- SnPt3S2Se6, neutral Se vacancy (site 6 of 6) in a sheet, periodic cell with 36 atoms: DFT-r2SCAN calculated width of the largest electronic gap close to EF 0.593 eV, calculated occupied-unoccupied gap 0.593 eV
- Zn2GeO4 (space group I41/amd), Bi on the Ge site, substituted fraction x = 1/4: DD-PBE0 (remark: doubtful) calculated width of the largest electronic gap close to EF 0.503 eV, net spin magnetic moment per cell 0.500 μB, largest on-site spin moment 0.089 μB [observed: undoped Zn2GeO4 (R-3): band gap 4.68 eV]
- PdTl2F6 (space group P-3m1), In on the Tl site, substituted fraction x = 1/6: DFT-HSE06 (remark: doubtful: two programs disagree under PBEsol) calculated width of the largest electronic gap close to EF 2.709 eV, calculated occupied-unoccupied gap 2.709 eV
- PdSeO3, free-standing 2D crystal: DFT-r2SCAN calculated width of the largest electronic gap close to EF 0.769 eV, calculated occupied-unoccupied gap 0.769 eV
- Ba3SiO5 (space group I4/mcm), Re substituting for Si, 1 in 4: DFT (LDA) (remark: doubtful) calculated width of the largest electronic gap close to EF 0.858 eV
- Ba2AlNbO6 (space group Fm-3m), Bi on the Nb site, substituted fraction x = 1/4: DFT (LDA) calculated width of the largest electronic gap close to EF 1.791 eV, calculated occupied-unoccupied gap 1.791 eV
- In6GaP3As4 (space group R3m), Si on the As site (site 4 of 4), substituted fraction x = 1/16: DFT-HSE06 calculated width of the largest electronic gap close to EF 0.369 eV, calculated occupied-unoccupied gap 0.000 eV
- Sn2S3Se, Sb substituting for Se in a sheet, 1 in 6: DFT-HSE06 calculated width of the largest electronic gap close to EF 0.928 eV, calculated occupied-unoccupied gap 0.928 eV, net spin magnetic moment per cell 1 μB, largest on-site spin moment 0.426 μB
- Li2HgSnTe4 (space group I-42m), Au on the Hg site, substituted fraction x = 1/4: DFT-HSE06 calculated width of the largest electronic gap close to EF 1.030 eV, calculated occupied-unoccupied gap 0.000 eV
- KBa4Bi3O (space group Fmmm): CAM-B3LYP calculated width of the largest electronic gap close to EF 3.770 eV, calculated occupied-unoccupied gap 3.770 eV
- hexagonal InGaO3 (space group P63/mmc), P substituting for Ga, 1 in 6: DFT-HSE06 calculated width of the largest electronic gap close to EF 2.488 eV, calculated occupied-unoccupied gap 0.000 eV [observed: undoped InGaO3 (β-Ga2O3 type, C2/m): band gap 3.3 eV (approximate)]
- BaMgPF (space group P4/nmm): B3PW91 calculated width of the largest electronic gap close to EF 2.896 eV, calculated occupied-unoccupied gap 2.896 eV
- Ba2TiSnO6 (space group Fm-3m): vdW-DF-cx calculated width of the largest electronic gap close to EF 2.933 eV, calculated occupied-unoccupied gap 2.933 eV
- Ba2ScRuO6 (space group Fm-3m): r2SCANh (remark: not the ground state) calculated width of the largest electronic gap close to EF 1.651 eV, calculated occupied-unoccupied gap 1.651 eV, largest on-site spin moment 1.816 μB [observed: ordered moment 2.04 μB (for Ru, 3 K, neutron powder diffraction)]
- Rb4Cl3Br (space group I4/mmm), K on the Rb site (next to 2 Br and 4 Cl), substituted fraction x = 1/16: RS-DDH calculated width of the largest electronic gap close to EF 7.936 eV, calculated occupied-unoccupied gap 7.936 eV
- Pb4Cd2Se3Te3 (space group Cm), neutral Pb vacancy (site 2 of 4), periodic cell with 36 atoms: r2SCAN+rVV10 calculated width of the largest electronic gap close to EF 0.689 eV, calculated occupied-unoccupied gap 0.000 eV
- MgCdZnSe3 (space group P3m1), neutral Se vacancy (next to 3 Cd and 1 Zn), 48-atom cell: r2SCAN0 calculated width of the largest electronic gap close to EF 2.743 eV, calculated occupied-unoccupied gap 2.743 eV
- CuAlSeTe (space group Cc): WC calculated width of the largest electronic gap close to EF 0.873 eV, calculated occupied-unoccupied gap 0.873 eV
- AgGaBr2I2 (space group P1), neutral Ga-on-Ag antisite, periodic cell with 30 atoms: DFT-r2SCAN calculated width of the largest electronic gap close to EF 2.853 eV, calculated occupied-unoccupied gap 2.853 eV
- Cd2Hg2SSe3 (space group Pm), Te on the Se site (site 1 of 3), substituted fraction x = 1/12: HISS calculated width of the largest electronic gap close to EF 0.967 eV, calculated occupied-unoccupied gap 0.967 eV
- MgAg2GeS4 (space group I-4): HSEsol calculated width of the largest electronic gap close to EF 2.386 eV, calculated occupied-unoccupied gap 2.386 eV
- cubic BP: DD-r2SCANH calculated width of the largest electronic gap close to EF 1.996 eV, calculated occupied-unoccupied gap 1.996 eV [observed: band gap 2.0 eV (adamantine, 300 K)]
- Ca2ZnTeO6 (space group R3), Sc on the Ca site (site 1 of 2), substituted fraction x = 1/6: DFT-HSE06 calculated width of the largest electronic gap close to EF 2.650 eV, calculated occupied-unoccupied gap 0.000 eV
- θ-Al2O3: PBEsol0 calculated width of the largest electronic gap close to EF 7.245 eV, calculated occupied-unoccupied gap 7.245 eV [observed: band gap 7.4 eV (θ)]
- Pb4Sn2S3Se3 (space group Cm): DFT-HSE06 calculated width of the largest electronic gap close to EF 0.591 eV, calculated occupied-unoccupied gap 0.591 eV
- Sn3O4 (space group P21/c): GW (G0W0 from r2SCAN) calculated width of the largest electronic gap close to EF 2.736 eV, calculated occupied-unoccupied gap 2.736 eV [observed: Sn3O4 (P21/c): band gap 2.61 eV (nanostructure, diffuse reflectance)]
- Hg4BiS2Cl5 (space group P21), Pb on the Hg site (site 2 of 4), substituted fraction x = 1/8: PBE0-1/3 calculated width of the largest electronic gap close to EF 4.190 eV, calculated occupied-unoccupied gap 4.190 eV [observed: undoped Hg4BiS2Cl5 (P21): band gap 2.52 eV (powder, diffuse reflectance)]
- AgInGeS4 (space group I-4), P on the S site, substituted fraction x = 1/20: DFT-r2SCAN (remark: doubtful) calculated width of the largest electronic gap close to EF 0.972 eV
- Ge2Si (space group Pmm2): DFT-PBEsol calculated width of the largest electronic gap close to EF 0.231 eV, calculated occupied-unoccupied gap 0.231 eV
- Cu2MoTe4 (space group I-4), neutral Cu vacancy, periodic cell with 35 atoms: r2SCAN+rVV10 calculated width of the largest electronic gap close to EF 0.432 eV, calculated occupied-unoccupied gap 0.000 eV
- YVO4 (space group I41/amd), K substituting for Y, 1 in 6: DFT-HSE06 calculated width of the largest electronic gap close to EF 3.413 eV, calculated occupied-unoccupied gap 0.300 eV, net spin magnetic moment per cell 2 μB, largest on-site spin moment 0.419 μB [observed: undoped YVO4 (zircon, I41/amd): band gap 3.8 eV (single crystal, optical absorption and reflectance)]
- Mg2CuGaS4 (space group I-42m): HISS calculated width of the largest electronic gap close to EF 3.674 eV, calculated occupied-unoccupied gap 3.674 eV